Simulation summary

## antifluorite lithium selenide, -1.6% uniaxial strain along [001]
PBE results
volume: 18 Å³/atom
lab value: unstrained Li2Se (Fm-3m): volume 18.05 Å³/atom (diffraction)